Calculated properties

NbP (R3m) / PBEsol+DMFT / electronic heat capacity coefficient: 4.224 mJ/(mol K²); vs lab value: NbP (I41md): Sommerfeld coefficient 0.15 mJ/(mol K²) (below 10 K, from the heat capacity, on a single crystal)
Ru2Ir9Co (P4/mmm, tetragonal), at 4.5 gigapascals / PBEsol+DMFT / electronic heat capacity coefficient: 28.27 mJ/(mol K²)